First-principles data

GGA-PBEsol run on ScSbS2 (#1), with the lattice vectors of ScBiS2 (remark: without LO-TO splitting) finished: highest-frequency Γ mode without LO–TO splitting = 338 1/cm
GGA-PBEsol run on TaNbCrRu (#99) (remark: without LO-TO splitting) finished: highest-frequency Γ mode without LO–TO splitting = 287 1/cm
r²SCAN run on LiOsO3 (#167) (remark: has imaginary modes; without LO-TO splitting) finished: highest-frequency Γ mode without LO–TO splitting = 780 1/cm
GGA-PBEsol run on Be3Zn2O5 (R3m) (remark: without LO-TO splitting) finished: highest-frequency Γ mode without LO–TO splitting = 1015 1/cm
GGA-PBEsol run on Mg2Pt9Ni (#123) (remark: without LO-TO splitting) finished: highest-frequency Γ mode without LO–TO splitting = 293 1/cm
r2SCAN+D3(BJ) run on C26H16 (#2) (remark: without LO-TO splitting) finished: highest-frequency Γ mode without LO–TO splitting = 3188 1/cm
GGA-PBEsol run on ordered PbSe0.8Te0.2 (#166), +2% equibiaxial strain in (0001) (remark: without LO-TO splitting) finished: highest-frequency Γ mode without LO–TO splitting = 139 1/cm
PBEsol+U run on V3MoO6 (#146) (remark: without LO-TO splitting) finished: highest-frequency Γ mode without LO–TO splitting = 651 1/cm
GGA-PBEsol run on In4P3Sb (Amm2), +1.5% biaxial strain in the (100) plane, other dimensions held (remark: without LO-TO splitting) finished: highest-frequency Γ mode without LO–TO splitting = 293 1/cm
GFN1-xTB (tight binding) run on 4H-Ge (P63/mmc) (remark: without LO-TO splitting) finished: highest-frequency Γ mode without LO–TO splitting = 231 1/cm; vs measured: Ge (Fd-3m): highest zone-centre phonon 301 cm⁻¹ (Raman spectroscopy)
vdW-DF2 run on TaP (#109), -1.6% equibiaxial strain in (001) (remark: without LO-TO splitting) finished: highest-frequency Γ mode without LO–TO splitting = 386 1/cm; vs measured: unstrained TaP (I41md): highest zone-centre phonon 411 cm⁻¹ (single crystal, Raman at room temperature)
GGA-PBEsol run on Bi2Sn2O7 (#12), at a pressure of 12 GPa (remark: without LO-TO splitting) finished: highest-frequency Γ mode without LO–TO splitting = 677 1/cm